Calculated properties

With r2SCAN, we obtain for CoFe2Ni9 (P4/mmm, tetragonal) a volume of 10.8 A^3/atom. With r2SCANh, we obtain for As31Ga16Mg8PSi8 (Cm, monoclinic) a volume of 22.9 A^3/atom. Calculations on S3SeSn2Te2V (Cm, monoclinic) with rev-vdW-DF2 yield a volume of 25.2 A^3/atom. Calculations on Fe4Ga3Mn (I4/mmm, tetragonal) with r2SCAN yield a volume of 12.9 A^3/atom. Calculations on Mg4S3Te (R3m) with r2SCAN yield a volume of 25.2 A^3/atom. With r2SCAN, we obtain for B29Na2 (Imm2, orthorhombic) a volume of 8.0 A^3/atom. In the lab, B29Na2 (Cm) shows a volume of 8.24 Å³/atom (diffraction). With r2SCAN, we obtain for AlAs3BGa (P3m1, trigonal) (pressure: 7.5 GPa) a volume of 18.4 A^3/atom. Calculations on V7Ir (I4/mmm) with r2SCAN+rVV10 yield a volume of 13.1 A^3/atom. With r2SCAN, we obtain for Pd3GaO6 (Cmmm) a volume of 11.1 A^3/atom. Calculations on ZnAlAsSe (R3m) (-1.5% biaxial strain in the (0001) plane) with PET-OMAD-S (machine-learned potential) yield a volume of 22.1 A^3/atom. With r2SCAN, we obtain for CaMgO4Sr2 (I-4m2, tetragonal) a volume of 14.5 A^3/atom. With r2SCAN, we obtain for CuO5Y3 (P2_1/m, monoclinic) a volume of 14.3 A^3/atom. With r2SCAN, we obtain for Al7CdSr2 (P-4m2, tetragonal) a volume of 22.6 A^3/atom. Calculations on FrO8RhS2 (P-1, triclinic) with r2SCAN yield a volume of 15.2 A^3/atom. With MACE-MPA-0+D3(BJ) (machine-learned potential), we obtain for InS2Sc (R-3m, rhombohedral) ((0001)-plane biaxial strain: -0.5%) a volume of 21.6 A^3/atom. Calculations on TaNO2F6 (C2/m) (at 1 GPa) with HSE06+D3 yield a volume of 13.7 A^3/atom.